Calculated properties

Compound	Symmetry	Case	lab value	Method	Volume per atom [A^3/atom]
Sc<sub>3</sub>Ir<sub>2</sub>Ga<sub>3</sub>	P-6m2, No. 187	-	-	PBE	18.1
GaTeI	Pmn21	-	-	rev-vdW-DF2	35.0
LiBe<sub>2</sub>GaSe<sub>4</sub>	I-4, No. 82	-	-	HSE06	19.7
dicesium telluride	P4<sub>2</sub>/mnm, No. 136	-	-	r2SCAN	73.4
Pb<sub>2</sub>NiO<sub>4</sub>	P-1, No. 2	-	-	r²SCAN+U	15.2
MgCd<sub>2</sub>Te<sub>3</sub>	P3m1, No. 156	-	-	SCAN	34.4
L12 Pt<sub>3</sub>Sn	Pm-3m, No. 221	-	volume 16.00 Å³/atom (diffraction)	LDA	15.7
LaScF<sub>6</sub>	Fm-3m, No. 225	-	-	r²SCAN+U	20.6
Sn4Sb3	C2/m	-	-	r²SCAN+rVV10	28.7
tetragonal thallium indium selenide	-	-	volume 27.90 Å³/atom (diffraction)	PET-OMAD-S (machine-learned potential)	27.1
zinc-blende ZnS	F-43m, No. 216	biaxial ε<sub>∥</sub> = +1.5%, (001) plane	unstrained ZnS (F-43m): volume 19.78 Å³/atom (diffraction)	PBEsol	19.5
BaAg<sub>2</sub>SnS<sub>4</sub>	I222, No. 23	-	volume 24.78 Å³/atom (diffraction)	r2SCAN	25.4
vacancy-ordered double perovskite rubidium hexachlorostannate(IV)	-	-	volume 28.94 Å³/atom (diffraction)	r2SCAN	29.1
TiP-type molybdenum monocarbide	-	-	-	r2SCAN	10.4
β-lithium orthophosphate	Pmn2<sub>1</sub>, No. 31	-	volume 9.72 Å³/atom (diffraction)	r2SCAN	9.6
RbMnSb<sub>2</sub>	P4/nmm, No. 129	-	-	r2SCAN	33.1
Ba<sub>3</sub>Hf<sub>2</sub>ZrO<sub>9</sub>	P-3m1, No. 164	-	-	HSE06	14.6
hcp zinc metal	P6<sub>3</sub>/mmc, No. 194	at a pressure of 20 GPa	Zn (P63/mmc) at ambient pressure: volume 15.21 Å³/atom (diffraction)	MACE-MPA-0 (machine-learned potential)	12.3
Rb(AsF<sub>3</sub>)(BF<sub>4</sub>)	R3, No. 146	-	-	r2SCAN	16.4
Tm<sub>5</sub>Al<sub>2</sub>Sb	Fmmm, No. 69	-	-	r2SCAN	25.3
LaIrGa	P-62m, No. 189	NSP calculation	-	r2SCAN	20.9
Bi5Cu4S10	C2/m	-	volume 22.17 Å³/atom (diffraction)	r2SCAN	22.0
Cs<sub>3</sub>CuAu<sub>2</sub>As<sub>2</sub>	C2/m, No. 12	-	-	r2SCAN	32.5
BeNF<sub>7</sub>	R3m, No. 160	-	-	optB86b-vdW	13.6